Simulation summary

* CoNi3GeSi3 (space group R3), biaxially strained by +1.5% in the (0001) plane: PBEsol+DMFT Sommerfeld coefficient γ 6.872 mJ/(mol K²)
* VTaC2 (space group R-3m), using the HfTaC2 cell parameters: PBEsol+DMFT Sommerfeld coefficient γ 6.136 mJ/(mol K²)
* hexagonal FeGe, biaxially strained by +1.5% in the (10-10) plane: PBEsol+DMFT Sommerfeld coefficient γ 49.76 mJ/(mol K²) [experiment: FeGe (P213): Sommerfeld coefficient = 10.6 mJ/(mol K²) (at low temperatures, from the heat capacity, on single crystals)]
* Nb (space group Fd-3m): PBEsol+DMFT Sommerfeld coefficient γ 2.439 mJ/(mol K²) [experiment: Nb (Im-3m): Sommerfeld coefficient = 7.8 mJ/(mol K²) (normal state, low-temperature specific heat)]
* Ta3NbW2Pt2 (space group Pmm2): PBEsol+DMFT Sommerfeld coefficient γ 15.704 mJ/(mol K²)
* TiZn3 (space group P63/mmc): PBEsol+DMFT Sommerfeld coefficient γ 5.960 mJ/(mol K²)
* Ru2CuAl9 (space group P-3m1): PBEsol+DMFT Sommerfeld coefficient γ 8.32 mJ/(mol K²)
* NiAu2 (space group C2/m), under 16 GPa pressure: PBEsol+DMFT Sommerfeld coefficient γ 8.175 mJ/(mol K²)
* VW4Ge3 (space group I4/mcm), biaxially strained by -0.75% in the (001) plane: PBEsol+DMFT Sommerfeld coefficient γ 10.824 mJ/(mol K²)
* ordered NiGa0.5Al0.5 (space group Fm-3m): PBEsol+DMFT Sommerfeld coefficient γ 2.072 mJ/(mol K²)
* VFeIrNi (space group Pmmm): PBEsol+DMFT Sommerfeld coefficient γ 15.680 mJ/(mol K²)
* Co4HfZrGe4 (space group Cmmm): PBEsol+DMFT Sommerfeld coefficient γ 19.43 mJ/(mol K²)
* Nb2ZnAl3 (space group P63/mmc), (10-10) surface, 4.4 Å film: PBEsol+DMFT Sommerfeld coefficient γ 22.680 mJ/(mol K²)
* NbRuCo4 (space group F-43m), biaxially strained by -0.75% in the (111) plane: PBEsol+DMFT Sommerfeld coefficient γ 72.42 mJ/(mol K²)
* TbCo4Au (space group F-43m): PBEsol+DMFT Sommerfeld coefficient γ 113.64 mJ/(mol K²)
* Y3Ru2In (space group P4/mmm): PBEsol+DMFT Sommerfeld coefficient γ 8.874 mJ/(mol K²)
* Ir2CoZn (100) surface (space group I-4m2), 5.5 Å slab: PBEsol+DMFT Sommerfeld coefficient γ 38.112 mJ/(mol K²)
* FeGaGe (space group F-43m): PBEsol+DMFT Sommerfeld coefficient γ 8.736 mJ/(mol K²)
* La2Rh3Ge (space group P63/mmc): PBEsol+DMFT Sommerfeld coefficient γ 11.334 mJ/(mol K²)
* CoIn4 (space group Pm-3m): PBEsol+DMFT Sommerfeld coefficient γ 6.170 mJ/(mol K²)
* Ti2WAl (space group P4/mmm): PBEsol+DMFT Sommerfeld coefficient γ 5.804 mJ/(mol K²)
* ordered Zr0.8Ti0.2N (space group R-3m): PBEsol+DMFT Sommerfeld coefficient γ 1.686 mJ/(mol K²)
* Ta5Mo (space group P4/mmm): PBEsol+DMFT Sommerfeld coefficient γ 16.938 mJ/(mol K²)
* NbRhNi4 (space group F-43m): PBEsol+DMFT Sommerfeld coefficient γ 24.948 mJ/(mol K²)
* Ni, under uniaxial strain of +0.75% in the [111] direction: PBEsol+DMFT Sommerfeld coefficient γ 23.04 mJ/(mol K²) [experiment: unstrained Ni (Fm-3m): Sommerfeld coefficient = 7.02 mJ/(mol K²) (low-temperature specific heat)]
* Nb4TaC4 (space group I4/m): PBEsol+DMFT Sommerfeld coefficient γ 7.686 mJ/(mol K²)
* ScNi2Sb (10-10) surface (space group P63/mmc), 3.6 Å slab: PBEsol+DMFT Sommerfeld coefficient γ 5.536 mJ/(mol K²)
* Zr2VSb (space group P4/mmm): PBEsol+DMFT Sommerfeld coefficient γ 11.124 mJ/(mol K²)
* D019 MoCo3 (space group P63/mmc): PBEsol+DMFT Sommerfeld coefficient γ 19.024 mJ/(mol K²)
* Co3Rh2PtNi2 (space group Cm): PBEsol+DMFT Sommerfeld coefficient γ 127.04 mJ/(mol K²)
* Ti4O (space group Pm-3m), using the Zr4O cell parameters: PBEsol+DMFT Sommerfeld coefficient γ 16.970 mJ/(mol K²)
* TaMoInC (space group P-6m2): PBEsol+DMFT Sommerfeld coefficient γ 4.444 mJ/(mol K²)